First-principles data

PBEsol+DMFT run on Co2Cu2Ni (C2/m, No. 12) finished: electronic specific heat coefficient = 110.70 mJ/(mol K²)
r2SCAN meta-GGA run on La2MgRh4Ge3 (P-4m2, No. 115) finished: E_hull = 2 meV/atom, cohesive energy (E_coh) = 5.19 eV per atom, N(EF) = 0.68 per eV per atom, bare electronic specific heat coefficient γ = 15.9 mJ/(mol K²), volumetric mass density = 8.21 g/cm³
r2SCAN meta-GGA run on Hf4GeC2P (P-6m2, No. 187) finished: E_hull = 37 meV/atom, cohesive energy (E_coh) = 7.05 eV per atom, N(EF) = 0.29 per eV per atom, bare electronic specific heat coefficient γ = 5.44 mJ/(mol K²), volumetric mass density = 11.26 g/cm³, ΔEf with SOC = -1.061 eV per atom
r²SCAN+U run on Ba2CaFeO6 (Fm-3m, No. 225) finished: E_hull = 76 meV/atom, N(EF) = 0.44 per eV per atom, bare electronic specific heat coefficient γ = 10.4 mJ/(mol K²), volumetric mass density = 5.55 g/cm³
r2SCAN meta-GGA run on AgCu2PS4 (Pmn21) finished: theoretical density at a temperature of 300 K = 4.37 g/cm³, static bulk modulus B0 = 77 GPa, bulk modulus at 0 K = 75 GPa, bulk modulus at room temperature = 72 GPa, Cp at room temperature = 180.8 J/(mol K), specific heat capacity at room temperature = 0.459 J/(g K)
r2SCAN meta-GGA run on NiRu4Ir (Amm2) finished: E_hull = 68 meV/atom, cohesive energy (E_coh) = 6.13 eV per atom, N(EF) = 0.82 per eV per atom, bare electronic specific heat coefficient γ = 11.52 mJ/(mol K²), volumetric mass density = 13.74 g/cm³, ΔEf with SOC = 0.025 eV per atom
PBEsol+DMFT run on LaMo2Ga2C (P4/mmm, No. 123) finished: electronic specific heat coefficient = 8.064 mJ/(mol K²)
r2SCAN meta-GGA run on Ti2SnS4 (C2/m) finished: E_hull = 64 meV/atom, cohesive energy (E_coh) = 4.74 eV per atom, N(EF) = 0.45 per eV per atom, bare electronic specific heat coefficient γ = 7.49 mJ/(mol K²), volumetric mass density = 3.84 g/cm³, ΔEf with SOC = -1.244 eV per atom
hybrid HSE06, quasi-harmonic to first order, at constant pressure, with the electrons' part, if any run on CrZrV2O6 (R3) finished: isobaric molar heat capacity at room temperature using the HSE06 hybrid functional = 189 J/(mol K)
r2SCAN meta-GGA run on LaY3Ru (Cm, No. 8) finished: E_hull = 65 meV/atom, cohesive energy (E_coh) = 4.69 eV per atom, N(EF) = 0.83 per eV per atom, bare electronic specific heat coefficient γ = 9.75 mJ/(mol K²), volumetric mass density = 5.72 g/cm³
PBEsol+DMFT run on V2InC (P63/mmc) finished: electronic specific heat coefficient = 6.940 mJ/(mol K²)
r2SCAN meta-GGA run on Ni12Pt2Si7 (P-6, No. 174) finished: E_hull = 57 meV/atom, cohesive energy (E_coh) = 5.26 eV per atom, N(EF) = 0.38 per eV per atom, bare electronic specific heat coefficient γ = 18.9 mJ/(mol K²), volumetric mass density = 9.06 g/cm³, ΔEf with SOC = -0.502 eV per atom
r2SCAN meta-GGA run on TaNbVW (Pmmm, No. 47) finished: E_hull = 79 meV/atom, cohesive energy (E_coh) = 6.79 eV per atom, N(EF) = 0.74 per eV per atom, bare electronic specific heat coefficient γ = 7.00 mJ/(mol K²), volumetric mass density = 12.76 g/cm³, ΔEf with SOC = -0.033 eV per atom [experiment: TaNbVW (Im-3m): density 12.65 g/cm³ (polycrystal, as-cast)]
r²SCAN+U run on InCrSbO6 (P42nm, No. 102) finished: Cv(50 K) = 18.0 J/(mol K), Cv(100 K) = 59.4 J/(mol K), Cv(200 K) = 127.8 J/(mol K), Cv(298 K) = 166.5 J/(mol K), Cv(600 K) = 206.1 J/(mol K), Cv(1000 K) = 217.8 J/(mol K)
r2SCAN meta-GGA run on K2Mg(CO3)2 (potassium magnesium carbonate) (R-3m, No. 166) finished: vibrational entropy at 50 K = 13 J/(mol K), vibrational entropy at 100 K = 56 J/(mol K), vibrational entropy at 200 K = 142 J/(mol K), vibrational entropy at 298 K = 209 J/(mol K), vibrational entropy at 600 K = 354 J/(mol K), vibrational entropy at 1000 K = 480 J/(mol K)
PBEsol+DMFT run on LuNiC2 (P4/nmm, No. 129) finished: electronic specific heat coefficient = 4.228 mJ/(mol K²)
r2SCAN meta-GGA run on CaNi2As2 (P-3m1, No. 164) finished: E_hull = 53 meV/atom, cohesive energy (E_coh) = 4.10 eV per atom, N(EF) = 0.58 per eV per atom, bare electronic specific heat coefficient γ = 6.85 mJ/(mol K²), volumetric mass density = 5.71 g/cm³ [experiment: CaNi2As2 (I4/mmm): Sommerfeld coefficient 9.3 mJ/(mol K²) (from 2 to 10 K, from the heat capacity, on a single crystal)]
PBEsol+DMFT run on Ca4CuSe5 (Immm, No. 71) finished: electronic specific heat coefficient = 7.73 mJ/(mol K²)
r²SCAN+rVV10 run on Ba2InBiO (P21/m, No. 11) finished: Cv(50 K) = 64.5 J/(mol K), Cv(100 K) = 94.0 J/(mol K), Cv(200 K) = 113.0 J/(mol K), Cv(298 K) = 119.0 J/(mol K), Cv(600 K) = 123.0 J/(mol K), Cv(1000 K) = 124.0 J/(mol K)
r2SCAN meta-GGA run on AuGaS2 (Cc, No. 9) finished: vibrational entropy at 50 K = 23.6 J/(mol K), vibrational entropy at 100 K = 54.0 J/(mol K), vibrational entropy at 200 K = 101.6 J/(mol K), vibrational entropy at 298 K = 136.0 J/(mol K), vibrational entropy at 600 K = 202.4 J/(mol K), vibrational entropy at 1000 K = 252.4 J/(mol K)
PBEsol+DMFT run on Y2CoPt (P4/mmm, No. 123) finished: electronic specific heat coefficient = 23.212 mJ/(mol K²)
r2SCAN meta-GGA run on Pd2Pt7 (P-31m, No. 162) finished: E_hull = 9 meV/atom, cohesive energy (E_coh) = 5.35 eV per atom, N(EF) = 1.84 per eV per atom, bare electronic specific heat coefficient γ = 38.97 mJ/(mol K²), volumetric mass density = 19.17 g/cm³, ΔEf with SOC = -0.025 eV per atom
r2SCAN meta-GGA run on ordered Ge0.5Si0.5 (P-6m2, No. 187) finished: Cv(50 K) = 4.3 J/(mol K), Cv(100 K) = 10.4 J/(mol K), Cv(200 K) = 18.2 J/(mol K), Cv(298 K) = 21.4 J/(mol K), Cv(600 K) = 24.0 J/(mol K), Cv(1000 K) = 24.6 J/(mol K)
r2SCAN meta-GGA run on KNaS (Pnma, No. 62) finished: vibrational entropy at 50 K = 10.2 J/(mol K), vibrational entropy at 100 K = 36.0 J/(mol K), vibrational entropy at 200 K = 77.7 J/(mol K), vibrational entropy at 298 K = 105.6 J/(mol K), vibrational entropy at 600 K = 156.6 J/(mol K), vibrational entropy at 1000 K = 194.4 J/(mol K)